Calculated properties

Lu<sub>6</sub>UO<sub>12</sub> [R-3], at 300 K | r2SCAN meta-GGA | lattice thermal conductivity along the a axis 4.7 W/(m·K) | b-direction phonon thermal conductivity k<sub>ph</sub> 4.7 W/(m·K) | κ<sub>L</sub> along c 6.4 W/(m·K)
Mn2FeGaO6 [P1], at 600 K | r2SCAN+U | lattice thermal conductivity along the a axis 3.8 W/(m·K) | b-direction phonon thermal conductivity k<sub>ph</sub> 3.8 W/(m·K) | κ<sub>L</sub> along c 4.2 W/(m·K)
Sr<sub>2</sub>Sn<sub>3</sub>O<sub>8</sub> [P6<sub>3</sub>mc], at 600 K | r2SCAN meta-GGA | lattice thermal conductivity along the a axis 2.8 W/(m·K) | b-direction phonon thermal conductivity k<sub>ph</sub> 2.8 W/(m·K) | κ<sub>L</sub> along c 2.0 W/(m·K)
Rb<sub>3</sub>BS<sub>3</sub> [P2<sub>1</sub>/c], at 300 K | r2SCAN+rVV10 | lattice thermal conductivity along the a axis 0.39 W/(m·K) | b-direction phonon thermal conductivity k<sub>ph</sub> 0.62 W/(m·K) | κ<sub>L</sub> along c 0.50 W/(m·K)
MgZnS<sub>2</sub> [Cm], at 300 K | r2SCAN meta-GGA | phononic part of the thermal conductivity 14 W/(m·K) | isotopically pure lattice thermal conductivity 14 W/(m·K) | polycrystalline lattice thermal conductivity (100 nm grain size) 6.4 W/(m·K) | phonon thermal diffusivity 7.8 mm²/s | volumetric heat capacity at constant volume 1.75 MJ/(m³ K) | anharmonic phonon line width in % of frequency (heat-capacity-weighted average) 1.1
coesite (SiO<sub>2</sub>), at 300 K | r2SCAN meta-GGA | lattice thermal conductivity along the a axis 9.1 W/(m·K) | b-direction phonon thermal conductivity k<sub>ph</sub> 6.6 W/(m·K) | κ<sub>L</sub> along c 9.0 W/(m·K); vs measured: SiO2 (quartz, P3121): thermal conductivity 13 W/(m K) (single crystal, along c, 298 K); SiO2 (α-quartz, P3121): thermal conductivity 0.0621 W/(cm K), or 6.21 W/(m K) (single crystal, in the basal plane, 300 K)
Sr3WO6 [R-3], at 300 K | r2SCAN meta-GGA | lattice thermal conductivity along the a axis 5.6 W/(m·K) | b-direction phonon thermal conductivity k<sub>ph</sub> 5.6 W/(m·K) | κ<sub>L</sub> along c 4.8 W/(m·K)
SmOBr [P4/nmm], at 300 K | r2SCAN+rVV10 | phononic part of the thermal conductivity 6.6 W/(m·K) | isotopically pure lattice thermal conductivity 6.7 W/(m·K) | polycrystalline lattice thermal conductivity (100 nm grain size) 5.1 W/(m·K) | phonon thermal diffusivity 3.7 mm²/s | volumetric heat capacity at constant volume 1.77 MJ/(m³ K) | anharmonic phonon line width in % of frequency (heat-capacity-weighted average) 1.4
SnTe [R3m], at 300 K | r2SCAN+rVV10 (remark: These force constants put the top of the spectrum at 143 cm⁻¹, where frozen waves give 133, so the fit is doubtful) | phononic part of the thermal conductivity 2.5 W/(m·K) | isotopically pure lattice thermal conductivity 2.6 W/(m·K) | polycrystalline lattice thermal conductivity (100 nm grain size) 2.3 W/(m·K) | phonon thermal diffusivity 2.0 mm²/s | volumetric heat capacity at constant volume 1.28 MJ/(m³ K) | anharmonic phonon line width in % of frequency (heat-capacity-weighted average) 3.3; vs measured: SnTe (Fm-3m): thermal conductivity 9.1 W/(m K) (300 K)
ZnBeTe<sub>2</sub> [I-42d], at 600 K | r2SCAN+rVV10 | phononic part of the thermal conductivity 7.4 W/(m·K) | isotopically pure lattice thermal conductivity 7.5 W/(m·K) | polycrystalline lattice thermal conductivity (100 nm grain size) 3.8 W/(m·K) | phonon thermal diffusivity 4.6 mm²/s | volumetric heat capacity at constant volume 1.60 MJ/(m³ K) | anharmonic phonon line width in % of frequency (heat-capacity-weighted average) 1.6
Ca<sub>6</sub>Bi<sub>2</sub>AsP [P2<sub>1</sub>/c], at 300 K | r2SCAN+rVV10 | phononic part of the thermal conductivity 0.90 W/(m·K) | isotopically pure lattice thermal conductivity 0.90 W/(m·K) | polycrystalline lattice thermal conductivity (100 nm grain size) 0.76 W/(m·K) | phonon thermal diffusivity 0.72 mm²/s | volumetric heat capacity at constant volume 1.25 MJ/(m³ K) | anharmonic phonon line width in % of frequency (heat-capacity-weighted average) 4.0
BaSi<sub>2</sub>P<sub>2</sub> [P4<sub>2</sub>mc], at 600 K | r2SCAN meta-GGA | lattice thermal conductivity along the a axis 1.6 W/(m·K) | b-direction phonon thermal conductivity k<sub>ph</sub> 1.6 W/(m·K) | κ<sub>L</sub> along c 1.7 W/(m·K)
Ca<sub>3</sub>Se<sub>2</sub>S [Immm], at 300 K | r2SCAN+rVV10 | lattice thermal conductivity along the a axis 11 W/(m·K) | b-direction phonon thermal conductivity k<sub>ph</sub> 13 W/(m·K) | κ<sub>L</sub> along c 9.9 W/(m·K)
Cd4Se3S [Pmn21], at 300 K | r2SCAN+rVV10 | lattice thermal conductivity along the a axis 4.4 W/(m·K) | b-direction phonon thermal conductivity k<sub>ph</sub> 4.3 W/(m·K) | κ<sub>L</sub> along c 4.8 W/(m·K)
PrEr<sub>3</sub>S<sub>6</sub> [P2<sub>1</sub>/m], at 300 K | r2SCAN meta-GGA | lattice thermal conductivity along the a axis 2.6 W/(m·K) | b-direction phonon thermal conductivity k<sub>ph</sub> 4.5 W/(m·K) | κ<sub>L</sub> along c 3.5 W/(m·K)
SrAlGeH [P3m1], at 600 K | r2SCAN meta-GGA | lattice thermal conductivity along the a axis 4.4 W/(m·K) | b-direction phonon thermal conductivity k<sub>ph</sub> 4.4 W/(m·K) | κ<sub>L</sub> along c 3.0 W/(m·K)
NaGdO2 [I41/amd], at 600 K | r2SCAN meta-GGA | lattice thermal conductivity along the a axis 3.0 W/(m·K) | b-direction phonon thermal conductivity k<sub>ph</sub> 3.0 W/(m·K) | κ<sub>L</sub> along c 2.5 W/(m·K)
Ga<sub>2</sub>Se<sub>3</sub> [I4<sub>1</sub>md], at 600 K | r2SCAN+rVV10 | lattice thermal conductivity along the a axis 1.3 W/(m·K) | b-direction phonon thermal conductivity k<sub>ph</sub> 1.3 W/(m·K) | κ<sub>L</sub> along c 1.1 W/(m·K)
LaSnSbO6 [P312, No. 149], at 300 K | r2SCAN meta-GGA | phononic part of the thermal conductivity 8.4 W/(m·K) | isotopically pure lattice thermal conductivity 8.4 W/(m·K) | polycrystalline lattice thermal conductivity (100 nm grain size) 5.7 W/(m·K) | phonon thermal diffusivity 3.8 mm²/s | volumetric heat capacity at constant volume 2.21 MJ/(m³ K) | anharmonic phonon line width in % of frequency (heat-capacity-weighted average) 1.0
AgAlGeSe4 [I-4], at 600 K | r2SCAN+rVV10 | phononic part of the thermal conductivity 1.1 W/(m·K) | isotopically pure lattice thermal conductivity 1.1 W/(m·K) | polycrystalline lattice thermal conductivity (100 nm grain size) 0.78 W/(m·K) | phonon thermal diffusivity 0.65 mm²/s | volumetric heat capacity at constant volume 1.64 MJ/(m³ K) | anharmonic phonon line width in % of frequency (heat-capacity-weighted average) 4.6
CuMg<sub>2</sub>AlSe<sub>4</sub> [I-42m], at 300 K | r2SCAN meta-GGA | phononic part of the thermal conductivity 5.5 W/(m·K) | isotopically pure lattice thermal conductivity 5.6 W/(m·K) | polycrystalline lattice thermal conductivity (100 nm grain size) 2.9 W/(m·K) | phonon thermal diffusivity 3.4 mm²/s | volumetric heat capacity at constant volume 1.59 MJ/(m³ K) | anharmonic phonon line width in % of frequency (heat-capacity-weighted average) 1.8
orthorhombic BaSi<sub>2</sub>, at 600 K | r2SCAN meta-GGA | phononic part of the thermal conductivity 0.78 W/(m·K) | isotopically pure lattice thermal conductivity 0.78 W/(m·K) | polycrystalline lattice thermal conductivity (100 nm grain size) 0.63 W/(m·K) | phonon thermal diffusivity 0.57 mm²/s | volumetric heat capacity at constant volume 1.37 MJ/(m³ K) | anharmonic phonon line width in % of frequency (heat-capacity-weighted average) 7.0
SrZnPdF<sub>6</sub> [P312], at 300 K | r2SCAN meta-GGA | lattice thermal conductivity along the a axis 2.9 W/(m·K) | b-direction phonon thermal conductivity k<sub>ph</sub> 2.9 W/(m·K) | κ<sub>L</sub> along c 2.6 W/(m·K)
Sr3SiO5 [P4/ncc], at 300 K | r2SCAN meta-GGA | phononic part of the thermal conductivity 1.8 W/(m·K) | isotopically pure lattice thermal conductivity 1.8 W/(m·K) | polycrystalline lattice thermal conductivity (100 nm grain size) 1.6 W/(m·K) | phonon thermal diffusivity 0.81 mm²/s | volumetric heat capacity at constant volume 2.24 MJ/(m³ K) | anharmonic phonon line width in % of frequency (heat-capacity-weighted average) 3.3
stannite Cu<sub>2</sub>CdSnSe<sub>4</sub> [I-42m], at 300 K | r2SCAN meta-GGA | phononic part of the thermal conductivity 5.5 W/(m·K) | isotopically pure lattice thermal conductivity 5.5 W/(m·K) | polycrystalline lattice thermal conductivity (100 nm grain size) 2.2 W/(m·K) | phonon thermal diffusivity 3.4 mm²/s | volumetric heat capacity at constant volume 1.62 MJ/(m³ K) | anharmonic phonon line width in % of frequency (heat-capacity-weighted average) 4.4; vs measured: thermal conductivity 1.01 W/(m K)
TaO<sub>2</sub>I [Cmcm], at 600 K | r2SCAN+rVV10 | lattice thermal conductivity along the a axis 9.6 W/(m·K) | b-direction phonon thermal conductivity k<sub>ph</sub> 0.74 W/(m·K) | κ<sub>L</sub> along c 7.3 W/(m·K)
PbCrO(BO3) [Pnma], at 300 K | r2SCAN+U | phononic part of the thermal conductivity 7.0 W/(m·K) | isotopically pure lattice thermal conductivity 7.1 W/(m·K) | polycrystalline lattice thermal conductivity (100 nm grain size) 3.9 W/(m·K) | phonon thermal diffusivity 3.1 mm²/s | volumetric heat capacity at constant volume 2.28 MJ/(m³ K) | anharmonic phonon line width in % of frequency (heat-capacity-weighted average) 1.2
beta-MoTe<sub>2</sub>, at 300 K | r2SCAN+rVV10 (remark: metallic, and in good metals electrons carry most of the heat; the lattice part leaves out scattering by electrons, so may be too high) | phononic part of the thermal conductivity 7.7 W/(m·K) | isotopically pure lattice thermal conductivity 7.8 W/(m·K) | polycrystalline lattice thermal conductivity (100 nm grain size) 4.5 W/(m·K) | phonon thermal diffusivity 5.1 mm²/s | volumetric heat capacity at constant volume 1.51 MJ/(m³ K) | anharmonic phonon line width in % of frequency (heat-capacity-weighted average) 0.99; vs measured: MoTe2 (P63/mmc): thermal conductivity 19 W/(m K) (single crystal, in the basal plane, 300 K, beam-offset TDTR)
Ca8N4S [F-43m], at 300 K | r2SCAN meta-GGA | phononic part of the thermal conductivity 3.6 W/(m·K) | isotopically pure lattice thermal conductivity 3.6 W/(m·K) | polycrystalline lattice thermal conductivity (100 nm grain size) 2.5 W/(m·K) | phonon thermal diffusivity 2.2 mm²/s | volumetric heat capacity at constant volume 1.62 MJ/(m³ K) | anharmonic phonon line width in % of frequency (heat-capacity-weighted average) 3.3
SrCa<sub>2</sub>WN<sub>4</sub> [Pmn2<sub>1</sub>], at 600 K | r2SCAN meta-GGA | lattice thermal conductivity along the a axis 3.9 W/(m·K) | b-direction phonon thermal conductivity k<sub>ph</sub> 2.5 W/(m·K) | κ<sub>L</sub> along c 3.9 W/(m·K)
LaCuHf<sub>2</sub>N<sub>4</sub> [Cmcm], at 600 K | r2SCAN meta-GGA | phononic part of the thermal conductivity 2.7 W/(m·K) | isotopically pure lattice thermal conductivity 2.7 W/(m·K) | polycrystalline lattice thermal conductivity (100 nm grain size) 2.2 W/(m·K) | phonon thermal diffusivity 0.87 mm²/s | volumetric heat capacity at constant volume 3.07 MJ/(m³ K) | anharmonic phonon line width in % of frequency (heat-capacity-weighted average) 5.9
Mg<sub>3</sub>V<sub>2</sub>O<sub>8</sub> [Cmce], at 600 K | r2SCAN meta-GGA | lattice thermal conductivity along the a axis 4.8 W/(m·K) | b-direction phonon thermal conductivity k<sub>ph</sub> 4.4 W/(m·K) | κ<sub>L</sub> along c 5.2 W/(m·K)